r2SCAN predicts that strontium monosilicide (SrSi) [Immm] has an atomic volume of 28.0 Å³ per atom. In the lab, SrSi (Cmcm) shows a volume of 27.64 Å³/atom (diffraction). r2SCAN predicts that Mn3P [Pm-3m] has an atomic volume of 12.4 Å³ per atom. When Mn3P (I-4) is measured, the volume is 12.13 Å³/atom (diffraction). r2SCAN predicts that ScAlN2 [Pna21] has an atomic volume of 12.1 Å³ per atom. optB86b-vdW predicts that 1T-iron diiodide has an atomic volume of 30.1 Å³ per atom. r2SCAN gives Ni27Bi15S16 [P1] an atomic volume of 17.7 Å³ per atom. r2SCAN gives Cs3PSe4 [Pnma] an atomic volume of 38.2 Å³ per atom. PET-MAD-S 1.6+D3(BJ) (machine-learned potential) predicts that CN6O [Pnma] (at 2 GPa) has an atomic volume of 11.7 Å³ per atom. Experimentally, CN6O (Pnma) at ambient pressure has a volume of 13.58 Å³/atom (150 K, diffraction). r2SCAN+rVV10 gives Ba4Fe3Se10 [P21/c] an atomic volume of 26.7 Å³ per atom.